First-principles data

| Crystal | Symmetry | System | expt. | Functional | Remark | Result |
|---|---|---|---|---|---|---|
| Pt2S4Se2Sn | P3m1, #156 | - | - | GLLB-SC | - | computed E_g (direct) 1.483 eV |
| C16H24AgKN4O12 | I4/m | holes | - | r2SCAN with spin–orbit coupling | The holes are so heavy that they may hop rather than move in bands, which the calculation assumes | maximum power factor per unit relaxation time (PF/τ) at room temperature 2.6 ×10¹⁰ W/(m K² s); maximum power factor per unit relaxation time (PF/τ) at 600 K 2.3 ×10¹⁰ W/(m K² s); maximum power factor per unit relaxation time (PF/τ) at 900 K 2.7 ×10¹⁰ W/(m K² s) |
| Au2Y | I4/mmm, #139 | structure from r2SCAN relaxation | formation enthalpy = -0.8768 eV/atom (high-temperature direct synthesis calorimetry) | RPA | - | ΔE_f -0.88 eV/atom |
| bulk 2H-S2W | - | diffusion of interstitial La, triply positive | - | r²SCAN | r2SCAN's barrier changed by -0.44 eV from the smaller supercell to the larger, so it may not be converged in the cell's size | E_mig within the (0 0 1) plane 1.82 eV |
| BaO2Pt | Cmcm, #63 | - | - | r2SCAN with spin–orbit coupling | The undoped crystal's own electrons and holes change the coefficient by 10 μV/K or more up to 10¹⁸ per cm³ at 900 K, and the second set's often at heavier doping and lower temperature too. Those values hang on the gap, and on giving electrons and holes the same relaxation time. r2SCAN usually makes a gap too narrow. HSE06 gives these bands a gap of 1.85 eV | equilibrium electron-hole pair density of the undoped crystal at 600 K 6.7e+15 per cm³; equilibrium electron-hole pair density of the undoped crystal at 900 K 3.5e+17 per cm³ |
| As2BiScSe4Te2 | Cm, #8 | - | - | rVV10 | - | hole effective mass (harmonic mean over directions) 0.483 m_e; Γ-point frequency of the computational cell's topmost phonon branch 241.7 cm-1; formation energy referenced to the Cm phases of ScAs3Se4Te2 and ScBi3Se4Te2 -1.603 meV per atom |
| As2Mg3PRbZn | Pmm2, #25 | - | - | LDA | - | hole effective mass (harmonic mean over directions) 0.695 m_e |
| Ga3N3Nb4V2 | C2/c, #15 | - | - | r²SCAN | - | ΔE_f -0.79 eV/atom |